r2SCAN+rVV10, from the optical spectrum run on BaTh2Se4S2 (Immm, orthorhombic) finished: intraband plasma frequency = 4.06 eV
a study of an altermagnet's splitting in HSE06 (with r2SCAN+U+rVV10's k-mesh correction) run on Rh2O3(II)-type Fe2O3 finished: HSE06 mean altermagnetic band splitting = 0.046 eV
r²SCAN run on Ba2FeN3 (Cmce, orthorhombic) (remark: the magnetic order is undecided) finished: magnetic moment per atom = 0.50 μB per atom
r²SCAN run on YNi2Si2 (I4/mmm, tetragonal) finished: V/N = 14.8 Å³ per atom; vs experiment: volume = 14.97 Å³/atom (diffraction)
r2SCAN+rVV10 run on RbAgPo (Pnma, orthorhombic) finished: magnetic moment per atom = 0.00 μB per atom
GW (G0W0@PBE) run on Cu2O (Pn-3m, cubic), at a pressure of 16 GPa finished: theoretical direct band gap = 0.826 eV; vs experiment: Cu2O (cuprite, Pn-3m) at ambient pressure: band gap = 2.17 eV (single crystal, 1.2 K, optical absorption)
RPBE run on VTaNb2C4 (I-4m2) (remark: doubtful: it includes the strain energy of another functional's geometry) finished: E_form = -0.55 eV per atom
PET-OMAD-S (machine-learned potential) run on BGaAs2 (P-4m2, tetragonal) finished: elastic stiffness constant C44 = 69.63 GPa, Poisson's ratio (Voigt–Reuss–Hill average) = 0.244, calculated Vickers hardness (empirical relation) = 8.629 GPa, longitudinal wave velocity of the polycrystalline aggregate = 5.602 km s⁻¹, transverse sound velocity vt of the polycrystalline aggregate = 3.262 km s⁻¹, Debye temperature from elastic constants = 412.6 K